{"compound": "Er4Rh7Ge6", "space_group": "Im-3m", "system": "neutral Rh vacancy, site 12d at 0.25 0 0.5, Rh-rich", "method": "DFT-r2SCAN", "defect formation enthalpy ΔHf [eV]": 2.16}
{"compound": "LuMgSn2", "space_group": "P4/nmm", "method": "DFT-HSE06", "lowest q = 0 optical phonon frequency ν_opt (minus sign if imaginary) [cm^-1]": 54.72}
{"compound": "FePtSb4", "space_group": "P2/m", "method": "DFT-r2SCAN", "formation energy [eV/atom]": -0.22}
{"compound": "MgZr2In", "space_group": "I4/mmm", "method": "DFT-r2SCAN", "Vzz(Mg) [×10²¹ V/m²]": -1.86, "asymmetry parameter of the electric field gradient at Mg": 0.01, "Mg quadrupolar coupling magnitude [MHz]": 8.97, "Mg NQR frequency ν_NQR (highest line) [MHz]": 2.69, "Vzz(Zr) [×10²¹ V/m²]": 4.29, "asymmetry parameter of the electric field gradient at Zr": 0.03}
{"compound": "YScAs", "space_group": "P4/nmm", "method": "PET-MAD-S 1.6 (machine-learned potential)", "lowest q = 0 optical phonon frequency ν_opt (minus sign if imaginary) [cm^-1]": 115.9}
{"compound": "Sn3C5", "space_group": "P-43m", "method": "DFT-r2SCAN", "ρ [g/cc]": 6.655, "average nearest-neighbor distance ⟨dNN⟩ [Å]": 1.862, "lattice parameter along the a axis [Å]": 4.700, "mean bond length at the C site for 4-fold coordination [Å]": 1.978}
{"compound": "KScO2", "space_group": "P63/mmc", "method": "DFT-HSE06", "theoretical smallest direct band-gap energy Eg,dir [eV]": 6.03, "theoretical E_gap with SO coupling [eV]": 5.46}
{"compound": "BiGaO3", "space_group": "Pmc21", "method": "DFT-r2SCAN", "theoretical bandgap energy [eV]": 3.00}
{"compound": "Sb2AsS2", "space_group": "C2/m", "system": "holes", "method": "HSE06 with spin–orbit coupling", "maximum S²σ/τ at 300 K [×10¹⁰ W/(m K² s)]": 2.3, "maximum S²σ/τ at 600 K [×10¹⁰ W/(m K² s)]": 6.6, "maximum S²σ/τ at 900 K [×10¹⁰ W/(m K² s)]": 13}
{"compound": "BaGaAlO4", "space_group": "C2", "method": "G0W0 with spin-orbit coupling", "theoretical bandgap energy [eV]": 6.41}
{"compound": "Rb2NpO2F4", "space_group": "C2/m", "method": "r2SCAN+U", "Np–O nearest-neighbor distance [Å]": 1.79, "Np–F nearest-neighbor distance [Å]": 2.19, "Rb–F nearest-neighbor distance [Å]": 2.88}
{"compound": "ordered Sc0.5In0.5N", "space_group": "I41/amd", "method": "DFT-r2SCAN", "formation energy [eV/atom]": -1.00}
{"compound": "K4Nb2Si8O23", "space_group": "P-1", "method": "DFT-r2SCAN", "electron Fröhlich coupling constant": 22.9, "Frohlich coupling strength for holes": 18.3, "average LO phonon energy [meV]": 54}
{"compound": "La3CuSnSe7", "space_group": "P63", "method": "DFT-HSE06", "theoretical bandgap energy [eV]": 2.18}
{"compound": "Sr3InP3", "space_group": "Pnma", "system": "at 300 K", "method": "r2SCAN+rVV10", "lattice component of thermal conductivity (κl) [W/(m K)]": 2.1, "κ_lat without phonon-isotope scattering [W/(m K)]": 2.1, "lattice thermal conductivity κL for 100 nm grains [W/(m K)]": 1.5, "thermal diffusivity due to phonons [mm²/s]": 1.5, "constant-volume volumetric heat capacity ρc_v [MJ/(m³ K)]": 1.43, "Cv-weighted anharmonic phonon linewidth as % of frequency": 1.8}
{"compound": "isokite (CaMgPO4F)", "system": "+3.38% shear deformation between [100] and [010]", "method": "DFT-PBEsol", "theoretical bandgap energy [eV]": 5.74}
{"compound": "Mg3Zn3Y4Mn2", "space_group": "I4/mmm", "method": "HISS", "average DOS within approximately ±0.4 eV of the Fermi level [states/eV per atom]": 0.408, "spin polarisation near the Fermi level [%]": -23.77, "maximum local spin moment [μ_B]": 4.665}
{"compound": "Hf4AuZnN2", "space_group": "P-6m2", "method": "DFT-r2SCAN", "interband ε2 at 0.5 eV": 40, "interband ε2 at 0.75 eV": 29, "interband ε2 at 1 eV": 32, "interband ε2 at 1.25 eV": 32, "interband ε2 at 1.5 eV": 23, "interband ε2 at 2 eV": 17}
{"compound": "V5Ge3", "space_group": "I4/mcm", "method": "DFT-PBE", "magnetization M [μB/atom]": 0.00}
{"compound": "(010)-oriented TiSi contact on (110)-oriented silicon, with aluminum substituted for silicon at the interface", "system": "impurity sheet density 1.59×10¹⁴ cm⁻²", "method": "DFT-HSE06", "remark": "an idealized interface; the same calculation in r2SCAN failed its lab check", "barrier height for electrons (ΦB,n) [eV]": 0.58, "Schottky barrier height to p-type material, φBp [eV]": 0.57}
{"compound": "antifluorite K2ReCl6", "space_group": "Fm-3m", "expt.": "volume 26.64 Å³/atom (diffraction)", "method": "DFT-HSE06", "remark": "not the ground state", "V/N [Å^3/atom]": 27.7}
{"compound": "LaYCN2O2", "space_group": "P3m1", "system": "10 GPa", "method": "HISS+SOC", "lowest q = 0 optical phonon frequency ν_opt (minus sign if imaginary) [cm^-1]": 107.0}
{"compound": "Nb6C5", "space_group": "P3112", "method": "DFT-r2SCAN", "C11 [GPa]": 458, "C12 [GPa]": 129, "C13 [GPa]": 151, "C33 [GPa]": 466, "C44 [GPa]": 188, "C15 [GPa]": 23.6}
{"compound": "Sr2Pd6ZnAs", "space_group": "C2/m", "method": "DFT-r2SCAN", "Vzz(Sr) [×10²¹ V/m²]": 0.64, "asymmetry parameter of the electric field gradient at Sr": 0.91, "Sr quadrupolar coupling magnitude [MHz]": 4.75, "Sr NQR frequency ν_NQR (highest line) [MHz]": 0.737, "Vzz(Zn) [×10²¹ V/m²]": -11.0, "asymmetry parameter of the electric field gradient at Zn": 0.17}